Calculated properties

Zr2FeCo (P4/mmm); PBEsol+DMFT; γ: 16.772 mJ/(mol K²)
HfPd2In (P4/mmm), -1.5% uniaxial strain along [100]; PBEsol+DMFT; γ: 4.796 mJ/(mol K²)
iron germanide (FeGe) (Pm$\bar{3}$m, No. 221); PBEsol+DMFT; γ: 1.176 mJ/(mol K²); vs measured: FeGe (P213): Sommerfeld coefficient = 10.6 mJ/(mol K²) (at low temperatures, from the heat capacity, on single crystals)
Ag$_3$PuCl$_2$F$_6$ (P$\bar{1}$, No. 2); DFT (r2SCAN); energy above the convex hull: 72 meV atom⁻¹; E$_{coh}$ per atom: 3.75 eV atom⁻¹; density of states at the Fermi level: 0.31 per eV per atom; Sommerfeld constant without mass enhancement: 8.6 mJ/(mol K²); calculated density: 5.65 g/cm3; ΔH$_f$ (incl. SOC): -2.122 eV atom⁻¹
Ca$_2$Ag$_3$Au$_4$ (Fmmm, No. 69); DFT (r2SCAN); energy above the convex hull: 55 meV atom⁻¹; E$_{coh}$ per atom: 3.39 eV atom⁻¹; density of states at the Fermi level: 0.30 per eV per atom; Sommerfeld constant without mass enhancement: 6.30 mJ/(mol K²); calculated density: 10.82 g/cm3; ΔH$_f$ (incl. SOC): -0.449 eV atom⁻¹
NbZn$_2$Tl (P4/mmm, No. 123); PBEsol+DMFT; γ: 2.652 mJ/(mol K²)
TaTiRu6 (Pmm2); PBEsol+DMFT; γ: 23.088 mJ/(mol K²)
Ni3CuInBi (P3m1); PBEsol+DMFT; γ: 7.584 mJ/(mol K²)